Computed values

We ran r2SCAN on a neutral Ba vacancy in Ba2AgZn4Ga3 in P-4m2 (Ba-rich) and found that its formation energy is 3.27 eV.
When K2PtF4Cl2 in I4/mmm is calculated with r2SCAN, the volume is 19.2 Å3/atom.
We ran r2SCAN on orthorhombic CoIr in Pnma, No. 62 and found that its C<sub>44</sub> is 116 GPa, its C<sub>55</sub> is 117 GPa and its C<sub>66</sub> is 114 GPa.
We ran r2SCAN+rVV10 on monoclinic Ba<sub>4</sub>Bi<sub>5</sub>As<sub>2</sub> in P2/m, No. 10 and found that its unscreened plasma energy of the conduction electrons is 3.74 eV, its lowest bare plasma energy over all polarisations is 2.58 eV, its first (lowest) plasmon energy is 10.80 eV, its LSPR quality factor −ε′/ε″ (λ = 633 nm) is 0.35 and its solar energy absorption of an opaque layer is 47 %.
When orthorhombic K<sub>2</sub>PtS<sub>2</sub> in Immm, No. 71 is calculated with HSE06, the computed direct gap E<sub>g</sub>^dir is 3.09 eV and the computed E<sub>g</sub> (with SOC) is 2.42 eV.
When SrGaSn in P63/mmc is calculated with r2SCAN+SOC (remark: The undoped crystal's own electrons and holes change the coefficient by 10 μV/K or more up to 10²¹ per cm³ at 300 K, up to 10²¹ at 600 K and up to 10²¹ at 900 K, and the second set's often at heavier doping and lower temperature too. Those values, of which some even have their sign reversed, hang on the overlap, and on giving electrons and holes the same relaxation time. r2SCAN can close a real gap. HSE06 gives these bands no gap), the σ<sub>a</sub>/τ (undoped, 300 K) is 52 ×10¹⁸ per Ω m s, the σ<sub>a</sub>/τ (undoped, 600 K) is 54 ×10¹⁸ per Ω m s, the σ<sub>a</sub>/τ (undoped, 900 K) is 57 ×10¹⁸ per Ω m s, the σ<sub>c</sub>/τ (undoped, 300 K) is 120 ×10¹⁸ per Ω m s, the σ<sub>c</sub>/τ (undoped, 600 K) is 120 ×10¹⁸ per Ω m s and the σ<sub>c</sub>/τ (undoped, 900 K) is 120 ×10¹⁸ per Ω m s.
We ran r2SCAN on cubic Li<sub>2</sub>PdAl in F-43m, No. 216 and found that its computed band gap E<sub>g</sub> is 0.00 eV.
When Ca10(PO4)6S in P-3 is calculated with r2SCAN, the F<sub>vib</sub> including zero-point energy at 50 K is 82 meV per atom, the F<sub>vib</sub> including zero-point energy at 100 K is 80 meV per atom, the F<sub>vib</sub> including zero-point energy at 200 K is 71 meV per atom, the F<sub>vib</sub> including zero-point energy at 298 K is 55 meV per atom, the F<sub>vib</sub> including zero-point energy at 600 K is -26 meV per atom and the F<sub>vib</sub> including zero-point energy at 1000 K is -187 meV per atom.
When cubic CrCoRuSi in F-43m, No. 216 is calculated with r2SCAN, the reflectivity at 450 nm is 60 %, the reflectivity at 550 nm is 51 %, the reflectivity at 633 nm is 48 % and the reflectivity at 650 nm is 47 %.
We ran r2SCAN with HSE06 band edges on bromine replacing sulfur in tetragonal NaS<sub>2</sub> in I-42d, No. 122 (16e site, x = 0.03, y = 0.25, z = 0.3, in the growth limit that most favours the defect) and found that its formation energy at the VBM for charge state +1 is 0.55 eV, its formation energy at the VBM for charge state 0 is 0.65 eV and its formation energy at the VBM for charge state -1 is 2.34 eV.
We ran r2SCAN+rVV10 on orthorhombic BiIn<sub>2</sub>Se<sub>4</sub> in Imma, No. 74 (T/K = 300) and found that its frequency at which the normalised accumulated lattice thermal conductivity reaches 50% is 22 cm^-1 and its frequency at which the normalised accumulated lattice thermal conductivity reaches 90% is 98 cm^-1.
We ran r2SCAN on fcc Rh and found that its imaginary part of the interband dielectric function at 3 eV is 17 and its imaginary part of the interband dielectric function at 5 eV is 4.1.
We ran r2SCAN on a (0 0 1)-oriented monoclinic Mn<sub>5</sub>Si surface in C2/m, No. 12 and found that its γ<sub>surf</sub> is 1.87 J/m².
We ran r2SCAN on tetragonal MnGaSn in I4/mmm, No. 139 and found that its computed E<sub>g</sub> (with SOC) is 0.00 eV.
When a (0 1 0)-oriented monoclinic Eu<sub>3</sub>NbO<sub>6</sub> surface in P2<sub>1</sub>/c, No. 14 (O termination above O and EuO) is calculated with r2SCAN, the surface relaxation Δz of the outer O atoms (relative to the slab center, outward positive) is -0.45 Å.
When monoclinic MnOF in C2/m, No. 12 (T/K = 600) is calculated with r2SCAN+U, the 100 × F<sub>cubic</sub>/F<sub>harmonic</sub> at classical thermal displacements is 22, the percentage share of four-phonon interactions in the scattering of heat-conducting phonons is 19 and the wave-like tunneling share of κ<sub>L</sub> in percent is 7.
We ran HSE06 on Cd2RuF8 in C2/m and found that its computed direct gap E<sub>g</sub>^dir is 2.59 eV.
When a (1 1 0)-oriented tetragonal VPtGa surface in I4mm, No. 107 (film thickness 9.8 Å) is calculated with r2SCAN+SOC, the vacuum work function is 4.50 eV.
When CB electrons in NASICON NaTi<sub>2</sub>(PO<sub>4</sub>)<sub>3</sub> is calculated with r2SCAN+SOC (remark: The electrons are so heavy that they may hop rather than move in bands, which the calculation assumes), the peak τ-scaled power factor σS²/τ at 300 K is 3.8 ×10¹⁰ W/(m K² s), the peak τ-scaled power factor σS²/τ at 600 K is 6.0 ×10¹⁰ W/(m K² s) and the peak τ-scaled power factor σS²/τ at 900 K is 6.7 ×10¹⁰ W/(m K² s).
When LaAgP2Se6 in P-31c, trigonal is calculated with HSE06, the computed band gap E<sub>g</sub> is 2.26 eV.
We ran SevenNet-0 (machine-learned potential) on CuNbO3 in C2/m (+4.5% uniaxial strain along [100]) and found that its volume is 14.9 Å3/atom. In experiments on unstrained CuNbO3 (C2/m), the volume is 13.54 Å³/atom (diffraction).
We ran r2SCAN+SOC on CB electrons in orthorhombic RbOH·H<sub>2</sub>O in Cmc2<sub>1</sub>, No. 36 and found that its thermopower S with 1e+18 carriers/cm³ at 600 K is -481 uV/K, its thermopower S with 1e+19 carriers/cm³ at 600 K is -286 uV/K and its thermopower S with 1e+20 carriers/cm³ at 600 K is -115 uV/K.
When L21 Ru<sub>2</sub>HfSn is calculated with r2SCAN, the C<sub>11</sub> is 382 GPa, the C<sub>12</sub> is 136 GPa and the C<sub>44</sub> is 122 GPa.
When triclinic C<sub>7</sub>H<sub>10</sub>N<sub>2</sub>O<sub>2</sub> in P-1, No. 2 is calculated with r2SCAN+rVV10, the electron density-of-states effective mass is 13 m_0, the conduction band effective density of states N<sub>c</sub> at 300 K is 1.1e+21 cm^-3, the energy distance from the lowest conduction band to the next is 0.02 eV, the hole effective mass is 8.0 m_0, the density of states effective mass of holes is 9.0 m_0 and the effective density of states in the valence band at 300 K is 6.7e+20 cm^-3.